crystal & space group & case & functional & remark & result & expt. \\
\hline
ordered InTe0.5Se0.5 & P1, #1 & - & r2SCAN+D3(BJ) & - & maximum zone-centre vibrational frequency of the computational cell 208.1 cm^-1; energy relative to the composition-weighted average of InSe and InTe in their C2/m forms 12.63 meV per atom & - \\
HfO2 & P21/c & Mn migration by the interstitial mechanism, monoclinic, charge +2, unpaired electrons: 3 & HSE06 & If the spin changes on the way, to 5 unpaired electrons, the barrier in r2SCAN could be as low as 2.97 eV; If the spin changes on the way, to 5 unpaired electrons, the barrier in HSE06 could be as low as 2.69 eV & barrier to migration in the [1 0 1] direction 3.53 eV & - \\
PrNb3O9 & P21/c & - & r2SCAN & - & average electron effective mass 1.60 mₑ & - \\
cubic indium nitride & - & -2.4% axial strain in the [111] direction & LDA & - & cell volume per atom 15.0 Å^3/atom & unstrained InN (P63mc): volume 15.39 Å³/atom (diffraction) \\
Cu(OTf)2 & P-1, #2 & - & r2SCAN+rVV10 & - & E_hull 128 meV per atom; atomization energy per atom 4.30 eV per atom; calculated density 2.89 g cm⁻³ & - \\
Al2Ag4Ca & I4/mmm, #139 & - & r2SCAN & - & D(EF) 0.29 per eV per atom & - \\
LAO & Imma, #74 & evaluated at temperature T = 300 K & r2SCAN & - & median mean free path of heat-carrying phonons 4.4 nm; median heat-carrier speed 3.8 km s⁻¹; τ_median of heat-conducting phonons 1.1 ps & - \\
Pt6Rh2Co & Fmmm, #69 & - & r2SCAN & - & mean atoms-in-molecules (AIM) basin volume for Co 9.7 Å3; mean atoms-in-molecules (AIM) basin volume for Rh 13.5 Å3; mean atoms-in-molecules (AIM) basin volume for Pt 15.8 Å3 & - \\
aluminum nitride & - & Ga–Li complex (Ga_Al–Li_Al) & PBE0 & - & pair binding energy ((Ga_Al–Li_Al)^{•} from Ga_Al^{×} + Li_Al^{•}, energy cost of separating the pair) 0.00 eV; pair binding energy ((Ga_Al–Li_Al)^{×} from Ga_Al^{×} + Li_Al^{×}, energy cost of separating the pair) 0.02 eV; pair binding energy ((Ga_Al–Li_Al)′ from Ga_Al^{×} + Li_Al′, energy cost of separating the pair) 0.00 eV; pair binding energy ((Ga_Al–Li_Al)′′ from Ga_Al^{×} + Li_Al′′, energy cost of separating the pair) -0.01 eV & - \\
Zr2Ti3Sn4 & P21/c & - & r2SCAN & - & elastic modulus c44 54.8 GPa; elastic modulus c55 51.8 GPa; elastic modulus c66 68.6 GPa; elastic modulus c15 5.2 GPa; elastic modulus c25 -6.0 GPa; elastic modulus c35 1.1 GPa & - \\
GGG (gadolinium gallium garnet) & - & - & r2SCAN & - & Curie–Weiss temperature -3.3 K & Curie-Weiss temperature -2.3 K \\
cubic RuAl(110) on top of cubic Fe(110), lattice match 2 & - & - & r2SCAN+rVV10 & - & W_sep 4.76 J/m2; minimum distance across the interface d_min 2.37 Å; work function of the film minus that of the substrate -0.206 eV & - \\
Cu4AlTa & F-43m, #216 & - & LDA & - & density of electronic states g(E) within roughly 0.2 eV on either side of the Fermi level 0.892 states/eV per atom & - \\
BiSn2In3 & P21/m, #11 & - & r2SCAN & - & mean net atomic charge of In from Bader analysis 0.14 e; mean net atomic charge of Sn from Bader analysis -0.08 e; mean net atomic charge of Bi from Bader analysis -0.26 e & - \\
Cu2TeS & Cmc21 & on the lattice of Ag2TeS & r2SCAN & doubtful: a control may not isolate what it is meant to, or may not be quite as described & lowest optical-branch frequency at the BZ center (negative for an imaginary mode) -77.89 cm^-1 & - \\
YCuZnP2 & P3m1 & at 300 K & r2SCAN & - & frequency below which phonons contribute 50% of κL 65 cm^-1; frequency below which phonons contribute 90% of κL 115 cm^-1 & - \\
Sn2Cu3Pd3 & Pmmm, #47 & - & PET-OMat-S (machine-learned potential) & without LO-TO splitting & top zone-centre optical mode 191 cm^-1 & - \\
AgLaSrSe2S & Cmcm, #63 & substitutional Cd on the Ag site, at the defect's most favorable μ limit & r2SCAN+rVV10 with HSE06 band edges & further charges may be stable & defect formation energy of the +1 charge state for EF at the valence band edge -0.29 eV & - \\
Al4ZrSc & F-43m, #216 & - & r2SCAN & - & reflectance at 450 nm 58 %; reflectance at 550 nm 62 %; reflectance at 633 nm 62 %; reflectance at 650 nm 61 % & - \\
Zn3Mn2V5 & P4/mmm, #123 & spin-unpolarized & r2SCAN & - & cell volume per atom 12.8 Å^3/atom & - \\
Ta2MoTe6 & C2/m & - & r2SCAN+rVV10 & - & ρλ product along the least favorable axis 158 ×10⁻¹⁶ Ω m² & - \\
NbTeSeI2 & P-1 & interstitial H & r2SCAN+rVV10, against HSE06's band edges & - & donor transition level below the conduction band minimum 1.10 eV; acceptor charge transition level referenced to the VBM 0.71 eV; depth of the deepest CTL from the closest band edge 0.71 eV & - \\
Y12Ge5S28 & P1, #1 & - & HSE06 & - & theoretical energy gap including spin-orbit interaction 1.94 eV & Y6Ge2.5S14 (alloy, hexagonal, P63): band gap 1.71 eV \\
L12 In3Sc (111) & - & top layer In3Sc, then In3Sc & r2SCAN & - & workfunction 4.09 eV & - \\